Computed values

Formula; Symmetry; System; experiment; Theory; Remark; Result
SmThN₂; R3̄m; -; -; DFT (r2SCAN); 4f moments left out; net magnetization 0.00 μ_B/atom
ordered Hf₀.₂₅Ti₀.₇₅N; P6̄m2; -; -; DFT (PBEsol); -; bulk resistivity at room temperature 18.7 μΩ-cm
ordered Cd₀.₅Zn₀.₅S; P4̄m2; biaxially strained by +1.2% in the (001) plane; -; DFT (PBEsol); -; minimum optical phonon frequency ω_min at the Γ point (imaginary modes negative) 68.74 cm^-1
ThMgAsN; P4/nmm; -; -; hybrid DFT (HSE06); -; net magnetization 0.00 μ_B/atom
AgScS₂; P1; spin-paired calculation; -; DFT (r2SCAN); -; "density ρ 4.32 g/cm3; energy of cohesion 4.62 eV atom⁻¹"
MnCoGe; P4/nmm; -; "MnCoGe (TiNiSi type, Pnma): saturation moment per atom 1.38 μB; MnCoGe (hexagonal Ni2In-type, P63/mmc): ordered moment 2.4 μB (for Mn, NMR)"; DFT (PBE); -; "largest site-resolved magnetic moment 3.26 μ_B; magnetisation μ0M 0.00 T; Fermi-level spin polarization magnitude 0.0 %; E(lowest non-FM order) − E(FM) -21 meV per magnetic atom"
LiBeH₂(BH₄); C2; -; -; r²SCAN, static, by perturbation theory; -; "static Kurtz–Perry effective NLO coefficient dKP 0.24 pm/V; maximum static SHG coefficient for parallel polarizations 0.56 pm/V"
PbInI₅; P4/n; -; -; r²SCAN+rVV10; -; "density ρ 5.24 g/cm3; decomposition energy (negative if stable) 45 meV atom⁻¹; energy of cohesion 2.48 eV atom⁻¹"
C (carbon); Fd3̄m; external pressure of 15 GPa; C (diamond, Fd-3m) at ambient pressure: band gap 5.48 eV (298 K); HSE06@PBE; -; theoretical bandgap 5.37 eV
RaThBr₆; Cmme; -; -; hybrid DFT (HSE06); -; theoretical bandgap 4.26 eV
W₄Co₄B₃; Pm; -; -; DFT (PBE); -; mean atomic volume 11.0 Å³/atom
LaScO3; P-6m2; -; LaScO3 (Pnma): band gap 6.0 eV (onset of optical conductivity); HSE03; -; theoretical minimum direct band gap 3.108 eV
Cr3NiH4; P4/mmm; no spin; -; DFT (r2SCAN); -; mean atomic volume 6.9 Å³/atom
GaAlN2; P-4m2; -; -; DFT (PBEsol); -; "directionally averaged hole effective mass (harmonic mean) 0.533 m_0; Hill-averaged shear modulus GH 112.2 GPa; Young's modulus E in the Hill approximation 282.4 GPa; C11 382.2 GPa; C12 51.76 GPa"
Li; Im-3m; -; volume 21.61 Å³/atom (293 K, diffraction); DFT (r2SCAN); -; mean atomic volume 21.0 Å³/atom
Tl2Cr3TaO8; R-3m; -; -; DFT (r2SCAN); -; maximum site-projected spin moment 3.060 μ_B